When tetragonal CeC2 (I4/mmm) is calculated with SCAN, the spin moment of Ce is 0.67 μB. As measured, CeC2 (I4/mmm) has an ordered moment of 1.74 μB (for Ce, at 5 K, by neutron diffraction, on a powder). We ran DFT (r2SCAN) on Y2Zn3Sn (Pmm2) and found that its field gradient Vzz (Sn) is 9.84 ×10²¹ V/m² and its field gradient's asymmetry (Sn) is 0.04. When NiCu2 (Cmcm) is calculated with AM05, the volume is 11 Å³/atom. We ran DFT (LDA) on InAlS3 (Pm-3m) (remark: doubtful: it includes the strain energy of another functional's geometry) and found that its formation energy is -0.3 eV/atom. We ran DFT (r2SCAN) on LiCdCl3 (Pm-3m) and found that its hole mass (harmonic mean over directions) is 0.576 m_e. When CuCdAlTe3 (Cm) is calculated with DFT (r2SCAN), the calculated smallest direct gap is 0.952 eV. We ran r²SCAN+rVV10 and r²SCAN on BiIn3S4 (Cc) and found that its electron Frohlich coupling is 0.552, its electron polaron binding is 15 meV, its electron polaron mass is 0.25 m_e and its mean longitudinal polar phonon is 26 meV. We ran DFT (r2SCAN) on HfAgIn2 (P4/mmm) and found that its field gradient Vzz (In) is 15.7 ×10²¹ V/m², its field gradient's asymmetry (In) is 0.31, its quadrupole coupling size (In) is 293 MHz and its highest NQR line (In) is 48.5 MHz. When TiTaRe2(221) surface (P4/mmm) is calculated with DFT (r2SCAN), the surface energy is 3.6 J/m2. We ran DFT (PBEsol) on a neutral Ni vacancy (7-fold site) in SrCaNi4Sn2 (P-6m2) (32-atom cell) and found that its density of states within about 0.4 eV of the Fermi level is 0.655 states/eV per atom. We ran r²SCAN+rVV10 on amorphous Al2O3-Nb2O5-TiO2 (30.4 mol% Nb2O5 and 26.1 mol% TiO2, balance Al2O3) (remark: a learned potential made the glass) and found that its electronic dielectric constant is 4.00 and its static dielectric constant is 14.7. When F incorporated on the Se sublattice (F(Se)) in Cu2Al2TeSe3 (C2) (4c site (0.25, 0.26, 0.75)) is calculated with r²SCAN with HSE06 band edges, the zero phonon line (hole capture at charge -1) is 1.38 eV, the relaxation energy (hole capture at charge -1) is 0.30 eV, the mean phonon energy (hole capture at charge -1) is 24 meV, the lower bound on the Huang Rhys factor (hole capture at charge -1) is 12.7, the classical barrier to nonradiative capture (hole capture at charge -1) is 0.97 eV and the emission peak if radiative (hole capture at charge -1) is 1.08 eV. When amorphous As46Sb18Se36 is calculated with r²SCAN+rVV10 (remark: a learned potential made the glass), the density is 4.941 g/cm³, the Young's modulus is 21.423 GPa, the mean coordination is 2.690, the mean bond length is 2.546 Å and the formation energy is -0.008 eV/atom. When Rb4PaPu3S8 (R-3m) is calculated with hybrid DFT (HSE06), the calculated gap of one spin is 3.87 eV. We ran DFT (r2SCAN) on SrSc4Si5O17 (P21/m) (for T = 600 K) and found that its frequency below which heat is carried in 100 nm grains (50%) is 75 cm-1 and its frequency below which heat is carried in 100 nm grains (90%) is 377 cm-1. We ran DFT (r2SCAN) on the (001) surface of V2Al5Ge5 (Cmcm) (remark: on the first side of (001), N next to Al, H to Al and V) and found that its barrier to splitting adsorbed NH3 in r2SCAN is 1.03 eV, its barrier to splitting gaseous NH3 in r2SCAN is 0.05 eV and its transition-state energy for splitting NH3 in r2SCAN is 0.052 eV. We ran DFT (r2SCAN) on La2RuInC (P4/mmm) and found that its interband ε2 (3 eV) is 9.0 and its interband ε2 (5 eV) is 5.2. When La6MgCu2 (Immm) is calculated with DFT (r2SCAN), the volume is 31 Å³/atom. When Ba2CuF6 (Cmce) is calculated with r²SCAN+U, the field gradient Vzz (Ba) is 4.62 ×10²¹ V/m², the field gradient's asymmetry (Ba) is 0.50, the quadrupole coupling size (Ba) is 26.4 MHz, the highest NQR line (Ba) is 13.7 MHz, the field gradient Vzz (Cu) is -20.0 ×10²¹ V/m² and the field gradient's asymmetry (Cu) is 0.29. When a chemically disordered alloy of (BaxSr1−x)2ZnWO6 (x = 0.75) (Fm-3m) is calculated with hybrid DFT (HSE06), the gaps to the conduction edge at other points (L) is 4.91 eV. When BaMgPd2Zn2 (P-3m1) (ε_biax = +0.5% in the (11-20) plane) is calculated with PET-OMat-S (machine-learned potential), the lowest optical phonon at the zone centre (negative if imaginary) is 58.44 cm⁻¹. We ran DFT (r2SCAN) on Sc3Au2Zn (P4/mmm) and found that its calculated band gap with spin-orbit coupling is 0.00 eV. When Ba3Bi2TeO9 (P-3c1) is calculated with hybrid DFT (HSE06), the calculated least direct gap is 3.26 eV and the calculated band gap with spin-orbit coupling is 2.22 eV. When BaGa2Te4 (Cccm) is calculated with PET-OMat-S (machine-learned potential), the formation energy is -0.8 eV/atom.